First-principles data

Compound; Space group; System; expt.; Functional; Remark; Result
ErPt2; Fd-3m; -; volume = 18.11 Å³/atom (diffraction); r²SCAN+D4; -; volume per atom 18.1 Å^3/atom
tetragonal Sc₂WO₆; #136; fluorine-for-oxygen substitution (FO), 4f position, fractional coordinates 0.29, 0.29, 0, optimal growth conditions for forming this defect; -; r²SCAN with HSE06 band edges; further charges may be stable; formation energy with the Fermi level at midgap -0.66 eV
Pd6CuSb; C2/m; -; -; r2SCAN; -; "bare conduction-electron plasma energy Ep 4.64 eV; lowest unscreened intraband plasma energy over electric-field directions 4.14 eV; −Re(ε)/Im(ε) at a wavelength of 633 nm 0.47; solar absorptance at zero transmittance 35 %; VLT (10 nm film) 24 %; width of the hyperbolic region 0.00 eV"
monoclinic Hf₂RhIrAs₂; #6; tellurium-for-arsenic substitution (TeAs), Wyckoff site 1b, x = 0.12, y = 0.5, z = 0.88, growth conditions minimizing the defect formation energy; -; r²SCAN with HSE06 band edges; -; formation energy with the Fermi level at midgap 0.26 eV
Hf4NiCu; P4/mmm; -; -; r2SCAN; -; magnetic moment per atom 0.00 μB per atom
hexagonal BN; -; carbon-for-boron substitution complexed with a nitrogen-on-boron antisite (CB–NB); -; HSE06; "some electrons of C_B–N_B(-2) may be the host's own; the host may rearrange around N_B(-1)"; complex binding energy for Fermi energy at the conduction band edge (energy released on pairing) 1.84 eV
hexagonal HfPtSi; #189; -; -; r2SCAN; -; "G_VRH 86.10 GPa; Young's modulus (Voigt–Reuss–Hill average) 226.1 GPa; c11 307.6 GPa; c12 157.1 GPa; c13 143.1 GPa; c33 313.1 GPa"
monoclinic SrAl₂SiO₆; #15; -; -; r2SCAN; -; conduction-band effective mass 0.46 m₀
monoclinic NbV₈Al₂; #12; -; -; r2SCAN; -; magnetic moment per atom 0.00 μB per atom
monoclinic AuTcBr₆; #12; -; -; r²SCAN+rVV10; -; "size of the spin moment per gold atom with spin-orbit interaction included 0.32 μ_B; size of the spin moment per technetium atom with spin-orbit interaction included 2.08 μ_B"
triclinic Fe₂(C₂O₄)(HPO₄)₂·2H₂O; #2; -; -; r²SCAN+U+rVV10; -; maximum local spin magnetic moment μ_spin within a sphere 3.98 μ_B
trigonal K₃Ag₂CdCl₉; #164; -; -; r²SCAN+rVV10; -; "wavelength of the reflectance dip 440 nm; dip reflectivity R_dip 1 %"
tetragonal InGaAl₂P₄; #111; +1.6% axial strain in the [001] direction; -; r2SCAN; -; wavenumber of the lowest-lying optical phonon at the Brillouin zone centre (negative if imaginary) 85.13 cm^-1
rhombohedral BaTiO₃; #160; lanthanum-for-titanium substitution (LaTi); -; r²SCAN with HSE06 band edges; further charges may be stable; "zero-phonon line for electron capture in charge state 0 3.41 eV; relaxation energy for electron capture in charge state 0 1.18 eV; avg. phonon energy (e⁻ capture at q = 0) 52 meV; Huang–Rhys factor S (lower bound, electron capture, q = 0) 22.8; classical barrier for nonradiative electron capture in the 0 charge state 1.05 eV; emission peak energy for radiative electron capture in charge state 0 2.23 eV"
tetragonal Ta₂NbRu₃; #123; -; -; r2SCAN; -; "bare conduction-electron plasma energy Ep 4.20 eV; lowest unscreened intraband plasma energy over electric-field directions 3.46 eV; lowest-energy plasmon 15.72 eV; solar absorptance at zero transmittance 40 %; VLT (10 nm film) 17 %; width of the hyperbolic region 0.00 eV"
Ag2FeGaO4; P-3m1; -; -; r²SCAN+U; -; mean Fe spin moment together with the spin it induces in its surroundings 5 μ_B